Simulation summary

DFT (r2SCAN) run on LaAuAl4 (space group Cmcm) finished: formation energy relative to the convex hull = 94 meV/atom, cohesion energy = 4.13 eV per atom, N(EF) = 0.26 per eV per atom, unrenormalized Sommerfeld coefficient γ0 = 3.72 mJ/(mol K²), volumetric mass density = 6.16 g/cc, DFT+SOC formation energy = -0.526 eV per atom
DFT (r2SCAN) run on Y5Ge4 (space group Cmce) finished: formation energy relative to the convex hull = 10 meV/atom, cohesion energy = 5.01 eV per atom, N(EF) = 0.43 per eV per atom, unrenormalized Sommerfeld coefficient γ0 = 9.09 mJ/(mol K²), volumetric mass density = 5.57 g/cc
PBEsol+DMFT run on PtNi2Ga (space group P4/mmm, tetragonal) finished: electronic specific heat coefficient = 22.668 mJ/(mol K²)
DFT (r2SCAN) run on Ca2Pt4InGe3 (space group P-4m2, tetragonal) finished: formation energy relative to the convex hull = 29 meV/atom, cohesion energy = 4.91 eV per atom, N(EF) = 0.44 per eV per atom, unrenormalized Sommerfeld coefficient γ0 = 10.3 mJ/(mol K²), volumetric mass density = 10.18 g/cc, DFT+SOC formation energy = -0.798 eV per atom
DFT (r2SCAN) run on Mo3P (space group I-42m, tetragonal) finished: superconducting gap Δ = 1.9 meV, relative width of the superconducting gap distribution = 19 %, λL = 100 nm, coherence length = 14 nm, Sommerfeld constant γ including the electron-phonon factor (1 + λ) = 14 mJ/(K² mol of formula units), D(EF) including both spins = 0.75 per eV per atom [experimental value: Sommerfeld coefficient = 10.32 mJ/(mol K²) (by heat capacity, on a polycrystal)]
r²SCAN, quasi-harmonic to first order, at constant pressure, with the electrons' part, if any run on BeGaBO4 (space group R-3) finished: r2SCAN-calculated heat capacity Cp at 300 K = 101.5 J/(mol K)
DFT (r2SCAN) run on amorphous Mo77Cu23 (remark: a learned potential made the glass; some cells are partly ordered) finished: vibrational entropy at 300 K = 4.01 k_B per atom, zero-point energy = 31.2 meV/atom
PBEsol+DMFT run on FeNiAs (space group P-62m, hexagonal) finished: electronic specific heat coefficient = 40.05 mJ/(mol K²)
DFT (r2SCAN) run on ThNbC2 (space group Pnma, orthorhombic) finished: formation energy relative to the convex hull = 0.0 meV/atom, cohesion energy = 7.45 eV per atom, N(EF) = 0.32 per eV per atom, unrenormalized Sommerfeld coefficient γ0 = 3.00 mJ/(mol K²), volumetric mass density = 9.61 g/cc, DFT+SOC formation energy = -0.552 eV per atom
DFT (r2SCAN) run on Y3MgRh2 (space group Ibam, orthorhombic) finished: formation energy relative to the convex hull = 88 meV/atom, cohesion energy = 4.74 eV per atom, N(EF) = 0.46 per eV per atom, unrenormalized Sommerfeld coefficient γ0 = 6.42 mJ/(mol K²), volumetric mass density = 5.48 g/cc
PBEsol+DMFT run on Ru3Co (space group Immm, orthorhombic), on the lattice of Fe3Co finished: electronic specific heat coefficient = 32.656 mJ/(mol K²)
r²SCAN, quasi-harmonic to first order, at constant pressure, with the electrons' part, if any run on B19 WIr finished: r2SCAN-calculated heat capacity Cp at 300 K = 49.2 J/(mol K)
PBEsol+DMFT run on TiNbCo4Ag2 (space group P-4m2, tetragonal) finished: electronic specific heat coefficient = 26.296 mJ/(mol K²)
DFT (r2SCAN) run on otavite (CdCO3) (space group R-3c, rhombohedral), at 1.5 GPa finished: lowest optical-branch frequency at the BZ center (negative for an imaginary mode) = 84.25 cm-1, isotropically averaged linear thermal expansion coefficient (TEC) at 300 K = 6.573 10⁻⁶/K, Grüneisen constant γ at 300 K = 0.898, heat capacity Cp at 300 K = 80.45 J/(mol K), 298.15 K entropy = 95.40 J/(mol K) [experimental value: CdCO3 (R-3c) at ambient pressure: heat capacity = 82 J/(mol K) (298 K), standard entropy = 105.4 J/(mol K) (298 K); CdCO3 (otavite, R-3c) at ambient pressure: linear thermal expansion coefficient = 22.7 10⁻⁶/K (along c, 293 to 593 K)]
r²SCAN+rVV10 run on Ce2NSCl2 (space group Pmc2_1, orthorhombic) finished: formation energy relative to the convex hull = 116 meV/atom, cohesion energy = 5.48 eV per atom, N(EF) = 1.33 per eV per atom, unrenormalized Sommerfeld coefficient γ0 = 18.72 mJ/(mol K²), volumetric mass density = 5.40 g/cc
DFT (r2SCAN) run on CaLa3Mg (space group C2/m) finished: formation energy relative to the convex hull = 43 meV/atom, cohesion energy = 3.13 eV per atom, N(EF) = 0.98 per eV per atom, unrenormalized Sommerfeld coefficient γ0 = 11.60 mJ/(mol K²), volumetric mass density = 4.45 g/cc
DFT (r2SCAN) run on Rb3TaO4 (space group Pnma, orthorhombic) finished: vibrational contribution to the entropy at 50 K = 51.2 J/(mol K), vibrational contribution to the entropy at 100 K = 119.2 J/(mol K), vibrational contribution to the entropy at 200 K = 214.4 J/(mol K), vibrational contribution to the entropy at 298 K = 279.2 J/(mol K), vibrational contribution to the entropy at 600 K = 405.6 J/(mol K), vibrational contribution to the entropy at 1000 K = 504.0 J/(mol K)
PBEsol+DMFT run on TiMoIr4Ag2 (space group P-4m2) finished: electronic specific heat coefficient = 12.432 mJ/(mol K²)
DFT (r2SCAN) run on Ca3Pt4Ge4 (space group Immm, orthorhombic) finished: formation energy relative to the convex hull = 15 meV/atom, cohesion energy = 4.95 eV per atom, N(EF) = 0.40 per eV per atom, unrenormalized Sommerfeld coefficient γ0 = 10.4 mJ/(mol K²), volumetric mass density = 8.86 g/cc, DFT+SOC formation energy = -0.882 eV per atom
DFT (r2SCAN) run on tantalum-niobium-palladium-boron glass (62 at.% Ta, 23 at.% Nb, 7 at.% Pd and 8 at.% B) (remark: a learned potential made the glass) finished: N(EF) = 0.78 per eV per atom, noninteracting Sommerfeld coefficient = 2.2 ×10⁻⁴ k_B/K per atom
DFT (r2SCAN) run on zircon-type HfSiO4 finished: vibrational contribution to the entropy at 50 K = 3.6 J/(mol K), vibrational contribution to the entropy at 100 K = 18.0 J/(mol K), vibrational contribution to the entropy at 200 K = 55.8 J/(mol K), vibrational contribution to the entropy at 298 K = 90.6 J/(mol K), vibrational contribution to the entropy at 600 K = 172.2 J/(mol K), vibrational contribution to the entropy at 1000 K = 242.4 J/(mol K)
PBEsol+DMFT run on B2 FeSi finished: electronic specific heat coefficient = 1.910 mJ/(mol K²) [experimental value: FeSi (cubic, P213): Sommerfeld coefficient = 5.1 mJ/(mol K²) (linear term below 0.1 K, from defect-induced carriers)]
a learned potential, harmonic, on a structure that the potential relaxed and DFT didn't run on Y2BC2 (space group I4/mmm, tetragonal) finished: upper-to-lower edge frequency ratio of the lowest phonon band gap (machine-learning potential, 1 if no gap) = 1.34, MLIP zero-point energy E_ZPE = 75.1 meV/atom, vibrational entropy at 298 K by a learned potential = 92.0 J/(mol K)
DFT (r2SCAN) run on MnCoRh6 (space group P4/mmm) finished: formation energy relative to the convex hull = 29 meV/atom, cohesion energy = 5.17 eV per atom, N(EF) = 1.07 per eV per atom, unrenormalized Sommerfeld coefficient γ0 = 20.16 mJ/(mol K²), volumetric mass density = 11.3 g/cc
DFT (r2SCAN) run on Ba2SnTaO6 (space group I4/m, tetragonal) finished: formation energy relative to the convex hull = 136 meV/atom, cohesion energy = 6.01 eV per atom, N(EF) = 0.21 per eV per atom, unrenormalized Sommerfeld coefficient γ0 = 4.9 mJ/(mol K²), volumetric mass density = 7.46 g/cc, DFT+SOC formation energy = -2.773 eV per atom
PBEsol+DMFT run on LaRh2B2O (space group I4/mmm, tetragonal) finished: electronic specific heat coefficient = 5.382 mJ/(mol K²)
DFT (r2SCAN) run on NiRuRh (space group C2/m) finished: formation energy relative to the convex hull = 64 meV/atom, cohesion energy = 5.40 eV per atom, N(EF) = 1.10 per eV per atom, unrenormalized Sommerfeld coefficient γ0 = 7.74 mJ/(mol K²), volumetric mass density = 11.52 g/cc
DFT (r2SCAN) run on V2GaC (space group P6_3/mmc, hexagonal) finished: formation energy relative to the convex hull = 0.0 meV/atom, cohesion energy = 5.54 eV per atom, N(EF) = 0.58 per eV per atom, unrenormalized Sommerfeld coefficient γ0 = 5.48 mJ/(mol K²), volumetric mass density = 6.48 g/cc [experimental value: density = 6.39 g/cm³ (theoretical density from lattice parameters)]
DFT (r2SCAN) run on Nb4CoSi (space group P4/mcc, tetragonal) finished: formation energy relative to the convex hull = 25 meV/atom, cohesion energy = 6.20 eV per atom, N(EF) = 0.87 per eV per atom, unrenormalized Sommerfeld coefficient γ0 = 12.30 mJ/(mol K²), volumetric mass density = 7.97 g/cc
r²SCAN+rVV10 run on Ba3Sr3As4P2 (space group P-62m) finished: vibrational contribution to the entropy at 50 K = 68 J/(mol K), vibrational contribution to the entropy at 100 K = 192 J/(mol K), vibrational contribution to the entropy at 200 K = 368 J/(mol K), vibrational contribution to the entropy at 298 K = 481 J/(mol K), vibrational contribution to the entropy at 600 K = 686 J/(mol K), vibrational contribution to the entropy at 1000 K = 838 J/(mol K)
PBEsol+DMFT run on SrCa2Pd9 (space group R-3m) finished: electronic specific heat coefficient = 32.65 mJ/(mol K²)
DFT (r2SCAN) run on BaRhIrSi2 (space group I-4m2) finished: formation energy relative to the convex hull = 32 meV/atom, cohesion energy = 5.71 eV per atom, N(EF) = 0.21 per eV per atom, unrenormalized Sommerfeld coefficient γ0 = 2.50 mJ/(mol K²), volumetric mass density = 7.88 g/cc, DFT+SOC formation energy = -0.915 eV per atom